Table 1. First ionization energy of some elements
Element	IE (eV)
calcium (Ca)	6.11
Bk	6.20
holmium (Ho)	6.02
beryllium (Be)	9.32